cubic CuIr (Pm-3m) was studied in LDA, where its second-order elastic constant C44 equals 161.9 GPa and its ν_VRH equals 0.399. rhombohedral LuKTe2 (R-3m) was studied in PET-OMAD-S+D3(BJ) (machine-learned potential), where its second-order elastic constant C44 equals 27.42 GPa, its ν_VRH equals 0.283, its longitudinal sound velocity v_l (polycrystalline) equals 3.104 km/s, its polycrystalline transverse sound velocity equals 1.708 km/s and its Θ_D (elastic) equals 179.6 K. Within MACE-MPA-0 (machine-learned potential), tetragonal La2AsTe (P4/mmm) is found to have a second-order elastic constant C44 of 19.89 GPa, a ν_VRH of 0.266, a longitudinal sound velocity v_l (polycrystalline) of 4.068 km/s, a polycrystalline transverse sound velocity of 2.296 km/s and a Θ_D (elastic) of 240.1 K. Within MACE-MPA-0 (machine-learned potential), tetragonal zinc tin antimonide (I-42d) is found to have a second-order elastic constant C44 of 23.35 GPa, a ν_VRH of 0.339, a longitudinal sound velocity v_l (polycrystalline) of 3.461 km/s, a polycrystalline transverse sound velocity of 1.708 km/s and a Θ_D (elastic) of 179.4 K. Experimentally, it has a longitudinal speed of sound of 4.03 km/s (corrected for porosity, at room temperature, by ultrasonic pulse echo, on a sintered polycrystal of 85% density), a transverse speed of sound of 2.302 km/s (polycrystal, 295 K, ultrasonic pulse echo) and a Debye temperature of 243 K (polycrystal, from elastic constants, from pulse-echo speeds of sound extrapolated to zero porosity). trigonal BiInSnSe (P3m1) was studied in rev-vdW-DF2, where its second-order elastic constant C44 equals 15.46 GPa and its ν_VRH equals 0.286.